Calculated properties

Within rVV10, C8H5ClN4 (P-1) (ε_biax = +0.5% in the (001) plane) is found to have a V/N of 11.1 Å³/atom. When unstrained C8H5ClN4 (P-1) is measured, the volume is 11.48 Å³/atom (187 K, diffraction).

amorphous Si46N34C20 at 2.736 g/cm³ was studied in r2SCAN+rVV10 (remark: a learned potential made the glass; the glass is under strong stress), where its high-frequency relative permittivity (ε_∞) equals 5.41 and its ε_static equals 10.3.

Within GFN1-xTB (tight binding), Al4P3Bi (I-42m) is found to have a G_Hill of 26.14 GPa, an isotropic Young's modulus in the Voigt–Reuss–Hill (VRH) scheme of 68.00 GPa, a C11 of 81.15 GPa, a C12 of 44.97 GPa, a C13 of 44.50 GPa and a C33 of 80.89 GPa.

Cu3SeI (P1) was studied in r2SCAN+rVV10, where its hull distance equals 48 meV atom⁻¹, its cohesive energy E_c equals 3.43 eV/atom, its ρ equals 6.43 g/cm³ and its DFT+SOC formation energy equals -0.115 eV/atom.